DFT results

r²SCAN with HSE06 band edges gives F at the O position ($\mathrm{F_{O}}$) in Sr$_{2}$MgTeO$_{6}$ in C2/m, monoclinic (8j site at (0.02, 0.26, 0.28)) (remark: further charges may be stable) a transition level ε(+1/−1) measured from the VBM of 3.61 eV and a transition level ε(+1/−1) measured down from the CBM of 0.97 eV.

r2SCAN meta-GGA predicts that rhombohedral aluminium carbide (+2.4% [11-20] uniaxial strain) (remark: without LO-TO splitting) has a highest-frequency Γ mode without LO–TO splitting of 888 cm^-1. Measurements on unstrained Al4C3 (R-3m) find a highest zone-centre phonon of 864.4 cm⁻¹ (powder, Raman).

r²SCAN+rVV10 predicts that BaSr2CaSe4 in P2/m (at 300 K) has a κ$_{ph}$ of 4.9 W m⁻¹ K⁻¹, a phonon thermal conductivity of the isotopically pure crystal of 5.0 W m⁻¹ K⁻¹, a phonon thermal conductivity for a grain size of 100 nm of 3.2 W m⁻¹ K⁻¹, a lattice contribution to the thermal diffusivity of 3.7 mm²/s, a constant-volume heat capacity of 1.31 MJ/(m³ K) and a heat-capacity-weighted anharmonic linewidth (% of frequency) of 1.2.

r2SCAN meta-GGA predicts that Nb$_{5}$Si$_{3}$B in P6$_{3}$/mcm, hexagonal has a zz component of the Si electric-field-gradient tensor in its principal axis system of 3.68 ×10²¹ V/m², a (V$_{xx}$ − V$_{yy}$)/V$_{zz}$ at the Si site of 0.82, a zz component of the B electric-field-gradient tensor in its principal axis system of 0.63 ×10²¹ V/m², a (V$_{xx}$ − V$_{yy}$)/V$_{zz}$ at the B site of 0.00, a magnitude of e²qQ/h at the B site of 0.620 MHz and a frequency of the uppermost B NQR line of 0.310 MHz.

PET-OMAD-S (machine-learned potential) gives KLiZnO$_{2}$ in P3m1, trigonal an atomic volume of 12 A^3/atom.

r2SCAN meta-GGA predicts that ZrWN$_{2}$ in P-6, hexagonal has a lattice parameter a of 5.273 Å, a unit-cell parameter c of 5.863 Å, a density ρ of 10.69 g/cm^3 and an avg. NN distance r$_{NN}$ of 2.102 Å.

r²SCAN+rVV10 predicts that alpha-selenium(IV) oxide has a shear modulus μ of 15 GPa and a Young's modulus of elasticity of 38 GPa.

r²SCAN+rVV10 gives Rb$_{4}$Ce$_{3}$SbSe$_{8}$ in R-3m, rhombohedral a nearest-neighbour bond length d(Sb–Se) of 2.93 Å, a nearest-neighbour bond length d(Ce–Se) of 2.98 Å and a nearest-neighbour bond length d(Rb–Se) of 3.43 Å.

r²SCAN+D4 predicts that cotunnite-type barium iodide has an E$_{f}$ of -2.1 eV per atom. In experiments on it, the formation enthalpy is -602 kJ/mol (298 K).

r2SCAN meta-GGA predicts that Cu$_{6}$ZnSi in P-6m2, hexagonal has a reflectance at a wavelength of 450 nm of 49 %, a reflectance at a wavelength of 550 nm of 61 %, a reflectance at a wavelength of 633 nm of 76 % and a reflectance at a wavelength of 650 nm of 78 %.

r²SCAN+rVV10 predicts that cubic double perovskite Cs$_{2}$BiCuBr$_{6}$ has an electron density-of-states effective mass of 0.75 m0, a N$_{c}$ at 300 K of 1.6e+19 per cm³, an energy difference between the first and second conduction bands of 2.14 eV, an effective hole mass of 0.48 m0, a hole DOS mass m$_{dh}$ of 1.3 m0 and a N$_{v}$ at 300 K of 3.9e+19 per cm³.

r2SCAN meta-GGA predicts that TiMn$_{3}$Co$_{4}$ in Im-3m, cubic has a density of states at the Fermi energy of 0.48 per eV per atom.

r²SCAN+rVV10 predicts that HfGeTe$_{4}$ in Cmc2$_{1}$, orthorhombic has an atomic volume of 30 A^3/atom. In the lab, it shows a volume of 29.03 Å³/atom (290 K, diffraction).

WC predicts that gold(III) phosphate in C2/c, monoclinic has an E$_{f}$ of -1.3 eV per atom.

r2SCAN meta-GGA gives ScMgNiIr in F-43m a bulk modulus B of 133 GPa.

r²SCAN+rVV10 predicts that FrAuPo in Pmma has a m$_{e}$* along a of 0.14 m0, a b-axis electron effective mass of 0.45 m0 and a m$_{e}$*[001] of 0.61 m0.

r2SCAN meta-GGA predicts that Nb$_{2}$Ru in I4/mcm, tetragonal (in the unit cell of Nb$_{2}$Fe) (remark: without LO-TO splitting) has a highest-frequency Γ mode without LO–TO splitting of 325 cm^-1.

r2SCAN meta-GGA gives MnAu$_{6}$Ga$_{2}$ in C2/c, monoclinic an E$_{f}$ of -0.1 eV per atom.

r2SCAN meta-GGA gives Ti$_{2}$MnPt$_{9}$ in P4/mmm, tetragonal a theoretical E$_{g}$ (with SOC) of 0.00 eV.

r²SCAN+rVV10 shifted to the HSE06 gap gives InSbS in C2/m, monoclinic a theoretical offset of the absorption onset above the band gap of 0.53 eV, a threshold energy for direct absorption of 10 per micrometer of 2.41 eV, a linear absorption coefficient (direct transitions, 589 nm) of 3.0 per μm and a limiting efficiency of a 0.5-micrometre-thick solar cell based on the direct absorption spectrum of 16.0 %.

r²SCAN+rVV10 and r²SCAN predicts that In$_{2}$SiTe in I-42d, tetragonal (remark: signs depend on the cell's orientation) has a d$_{14}$ of 5.5 pC/N and a d$_{36}$ of 6.0 pC/N.

r²SCAN+rVV10 shifted to the HSE06 gap predicts that RbNaOsCl6 in C2 has a theoretical offset of the absorption onset above the band gap of 0.01 eV, a threshold energy for direct absorption of 10 per micrometer of 2.84 eV, a linear absorption coefficient (direct transitions, 589 nm) of 0.033 per μm and a limiting efficiency of a 0.5-micrometre-thick solar cell based on the direct absorption spectrum of 10.3 %.

r2SCAN meta-GGA gives Cu$_{2}$CdSnSTe$_{3}$ in Cm, monoclinic a shortest Cu–neighbor distance in the first coordination shell of 2.289 Å and a maximum distance from Cu to its first-shell neighbors of 2.289 Å.

r2SCAN meta-GGA gives MgAl$_{2}$Ge$_{2}$ in P-3m1, trigonal a reflectance at a wavelength of 450 nm of 60 %, a reflectance at a wavelength of 550 nm of 52 %, a reflectance at a wavelength of 633 nm of 48 % and a reflectance at a wavelength of 650 nm of 47 %.